DFT results

1. Zr2FeGe2 in P4/mbm, tetragonal: r2SCAN occupation n_4d per Zr atom 3.2, Zr 4d-band center vs. EF (occupied states) -2.28 eV, occupation n_3d per Fe atom 6.7, Fe 3d-band center vs. EF (occupied states) -2.45 eV, occupation n_4s per Ge atom 1.3, Ge 4s-band center vs. EF (occupied states) -9.45 eV
2. Y3Ag3TiS8 in R-3m, rhombohedral, n-type conduction: r2SCAN + SOC (remark: The undoped crystal's own electrons and holes change the coefficient by 10 μV/K or more up to 10¹⁸ per cm³ at 600 K and up to 10¹⁹ at 900 K, and the second set's often at heavier doping and lower temperature too. Those values, of which some even have their sign reversed, hang on the gap, and on giving electrons and holes the same relaxation time. r2SCAN usually makes a gap too narrow. HSE06 gives these bands a gap of 1.70 eV) Seebeck coefficient S at T = 300 K and doping concentration 1e+18 cm⁻³ -713 uV/K, Seebeck coefficient S at T = 300 K and doping concentration 1e+19 cm⁻³ -514 uV/K, Seebeck coefficient S at T = 300 K and doping concentration 1e+20 cm⁻³ -318 uV/K, Seebeck coefficient S at T = 300 K and doping concentration 1e+21 cm⁻³ -135 uV/K
3. cobalt(II) iodate in P2_1, monoclinic: r2SCAN saturation magnetisation μ_0M_s 0.26 T
4. Ca3Au7Ge4 in C2/m, monoclinic: r2SCAN minimum Au–Ge interatomic distance 2.57 Å, minimum Ca–Ge interatomic distance 3.10 Å, minimum Ca–Au interatomic distance 3.12 Å
5. vanadium tetrafluoride in P2_1/c, monoclinic, (100) facet: HSE06, as a correction to r2SCAN+rVV10 surface IP (HSE06) 10.44 eV, EA (HSE06, most stable surface) 6.42 eV
6. ZrMo2O8 in C2/m, F on O's site, site 4i at 0.39 0 0.63: r2SCAN+rVV10 with HSE06 band edges (remark: further charges may be stable) trap level Et − Ev (+/0) 3.01 eV, trap depth Ec − Et (+/0) 1.28 eV
7. Rb3NaW2O8 in P-3m1: r2SCAN minimum W–O interatomic distance 1.77 Å, minimum Na–O interatomic distance 2.44 Å, minimum Rb–O interatomic distance 2.69 Å
8. AgGaTeSe in Cc, monoclinic, Se on the Te site (Se_Te), growth conditions giving the lowest defect formation energy: r2SCAN+rVV10 with HSE06 band edges formation energy in the 0 charge state with the Fermi level at the valence band maximum 0.04 eV
9. La2NiN3 in Immm, orthorhombic: r2SCAN R at λ = 450 nm 27 %, R at λ = 550 nm 32 %, R at λ = 633 nm 31 %, R at λ = 650 nm 31 %
10. ZrS2 in P63mc: PET-OMat-S+D3(BJ) (machine-learned potential) (remark: without LO-TO splitting) top zone-centre optical mode 346 cm⁻¹; vs observed: ZrS2 (1T trigonal, P-3m1): highest zone-centre phonon 334 cm⁻¹ (300 K, micro-Raman spectroscopy)
11. ordered Mg0.75Zn0.25Te in P-43m, cubic, (210) facet, terminated by Te over 2 Mg and, on the other side, terminated by Te over MgZn: r2SCAN+rVV10 surface energy γ̄ (mean of top and bottom surfaces) 0.61 J/m2, ESS − EV (filled surface states) 0.24 eV, half the trace of the mean surface stress tensor (tensile positive) 0.5 N/m
12. TaNiGa in P-6m2, hexagonal, (11-20) facet, 8.2 Å slab: optPBE-vdW average DOS within approximately ±0.2 eV of the Fermi level 0.917 states/eV per atom